MnRhAs (space group P-62m)
functional: r2SCAN
elastic constant C11: 231 GPa
elastic constant C12: 123 GPa
elastic constant C13: 104 GPa
elastic constant C33: 203 GPa
elastic constant C44: 48.9 GPa

YbSbI6 (space group C2)
functional: r2SCAN+rVV10
Sb–I nearest-neighbor distance: 3.00 Å
Yb–I nearest-neighbor distance: 3.01 Å

InSbS4 (space group P2/m)
functional: HSEsol
magnetization M: 0.00 μB/atom

La6RuGa2 (space group P-62m)
functional: r2SCAN
Ga quadrupolar coupling magnitude: 2.46 MHz
highest-frequency Ga NQR line: 1.23 MHz

Sr2LaF8 (space group Immm)
functional: r2SCAN
electron effective mass along the b axis: 2.0 m_0

RbMnCrSe3 (space group P21/m)
functional: r2SCAN+rVV10
formation enthalpy: -1.07 eV per atom

Mn3Fe2Pd (space group P3m1), fixed Mn3Fe2Ni cell
functional: r2SCAN
remark: doubtful: a control may not isolate what it is meant to, or may not be quite as described
bulk modulus B: 172 GPa

Ti6BBi2 (space group P-62m)
functional: r2SCAN
400–700 nm absorption cross section per volume of a sphere in water in the small-particle limit: 13 μm²/μm³
700–1350 nm absorption cross section per volume of a sphere in water in the small-particle limit: 4.2 μm²/μm³

Hg2ZnTe3 (space group Cc)
functional: HSE06 with spin–orbit coupling
undoped σ/τ along the least conducting axis at 300 K: 0.00068 ×10¹⁸ per Ω m s
undoped σ/τ along the least conducting axis at 600 K: 0.067 ×10¹⁸ per Ω m s
undoped σ/τ along the least conducting axis at 900 K: 0.37 ×10¹⁸ per Ω m s

ordered AgAlTe0.5S1.5 (space group C2), evaluated at temperature T = 300 K
functional: r2SCAN
median mean free path of heat-carrying phonons: 8.5 nm
median phonon group velocity (heat-carrying modes): 1.6 km/s
thermal-conductivity-weighted median phonon lifetime: 5.8 ps

Tl2Ba2Ca3Cu4O12 (space group I4/mmm)
functional: r2SCAN
elastic constant C11: 219 GPa
elastic constant C12: 94.9 GPa
elastic constant C13: 51.3 GPa
elastic constant C33: 158 GPa
elastic constant C44: 40.8 GPa
elastic constant C66: 87.6 GPa

RbAl(NH2)4 (space group P4/n), electrons in the conduction band
functional: HSE06 with spin–orbit coupling
Seebeck coefficient S at T = 600 K and doping concentration 1e+18 cm⁻³: -474 μV K⁻¹
Seebeck coefficient S at T = 600 K and doping concentration 1e+19 cm⁻³: -279 μV K⁻¹
Seebeck coefficient S at T = 600 K and doping concentration 1e+20 cm⁻³: -111 μV K⁻¹

CsIO3 (space group R3m)
functional: vdW-DF3-opt2
atomic volume: 19.7 A^3/atom
experiment: volume = 20.37 Å³/atom (296 K, diffraction)

Ba2AgSe3 (space group Cmcm)
functional: r2SCAN+rVV10
avg. Bader vol. (Ag): 21.9 Å^3
avg. Bader vol. (Ba): 27.6 Å^3
avg. Bader vol. (Se): 36.1 Å^3

BiIn2Sb3Te9 (space group Cm), two-dimensional structure, thickness of 2 layers
functional: r2SCAN+D3(BJ)
cleaving energy: 0.33 J/m²

AgAu14Al (space group P4/mmm)
functional: r2SCAN
average interband ε₂ between 800 and 2500 nm: 23

RbBe2B2O4(BO3) (space group Pmn21)
functional: r2SCAN
remark: signs depend on the cell's orientation
r33^ion: -0.16 pm/V
r23^ion: 0.35 pm/V
r42^ion: 0.07 pm/V
r51^ion: -0.26 pm/V
r13^ion: -0.09 pm/V

cubic LaAlO3 (space group Pm-3m)
functional: r2SCAN
formation enthalpy: -3.61 eV per atom
experiment: LaAlO3 (perovskite, R-3c): formation enthalpy = -1801.6 kJ/mol, or -3.7345 eV/atom (298 K)

Cu3AgGe2S4Te2 (space group P1)
functional: r2SCAN+D3(BJ)
atomic volume: 21.5 A^3/atom

Ca2CuO3 (space group Immm)
functional: r2SCAN0, Reuss's bound, as under hydrostatic pressure
bulk modulus B: 126 GPa

LiDyTe2 (space group P-3m1)
functional: r2SCAN+rVV10
valence-band hole effective mass within the ab plane: 0.30 m_0
hole effective mass along the c axis: 2.1 m_0

SbAs3O2S4 (space group Cm)
functional: rVV10
remark: doubtful: the cell and its end members may not have kept one structure
energy of mixing ΔE_mix (reference states: As2OS2 and Sb2OS2, both in space group Cmc21): 25.57 meV atom⁻¹

Ba3Cu2O4F2 (space group I4/mmm)
functional: r2SCAN+U
zz component of the Cu electric-field-gradient tensor in its principal axis system: -5.25 ×10²¹ V/m²
EFG asymmetry (Cu): 0.00
Cu quadrupolar coupling magnitude: 27.9 MHz
highest-frequency Cu NQR line: 14.0 MHz
zz component of the O electric-field-gradient tensor in its principal axis system: 12.3 ×10²¹ V/m²
EFG asymmetry (O): 0.46

TiV5Mn4 (space group P4/mmm)
functional: r2SCAN
L*: 75
color coordinate a*: 1
CIELAB b*: -2
CIELAB chroma: 2

GaSe on BiBrTe
functional: r2SCAN+rVV10 with HSE06 band edges
conduction band lineup (GaSe measured from BiBrTe): 1.14 eV

film of bismuth trifluoride (100) [Pnma] on GaO2H (100) [Pnma]
functional: r2SCAN+rVV10 with HSE06 band edges
valence band lineup (BiF3 measured from GaO2H): -0.41 eV

BaRh (space group R-3m)
functional: r2SCAN+rVV10
site-projected magnetic moment of Rh: 0.51 Bohr magnetons

Li4Rh2TlIn (space group P-4m2)
functional: r2SCAN
Rh 4d partial density of states at the Fermi level per eV per Rh atom: 0.52
Tl 6s partial density of states at the Fermi level per eV per Tl atom: 0.053
Tl 6p partial density of states at the Fermi level per eV per Tl atom: 0.55
In 5s partial density of states at the Fermi level per eV per In atom: 0.052
In 5p partial density of states at the Fermi level per eV per In atom: 0.56

La2SiO5 (space group C2/c), O vacancy, site 8f at 0.02 0.09 0.89
functional: r2SCAN with HSE06 band edges
remark: further charges may be stable
ZPL (h⁺ capture at q = +1): 3.84 eV
Franck–Condon relaxation energy on hole trapping by the +1 charge state: 1.11 eV
avg. phonon energy (h⁺ capture at q = +1): 46 meV
classical energy barrier for hole capture by multiphonon emission at charge +1: 1.66 eV
E_em (radiative h⁺ capture, initial charge +1): 2.72 eV
FWHM at 300 K of the luminescence from hole capture by a centre of charge +1: 0.63 eV

MgPbSSe (space group R3m), +2.4% [0001] uniaxial strain
functional: GLLB-SC
calculated electronic band gap: 1.45 eV

SnO2 (space group Fd-3m), -2.4% uniaxial strain along [110]
functional: DD-r2SCANH
calculated electronic band gap: 5.08 eV
experiment: unstrained SnO2 (phase not stated): band gap = 3.6 eV (macroscopic bulk)

Y3PtZn2 (space group P-3m1), neutral H interstitial (H(i)), cell size N_atoms = 36
functional: r2SCAN+SOC
near-Fermi-level density of states (DOS, window half-width ≈ 0.4 eV): 0.531 states/eV per atom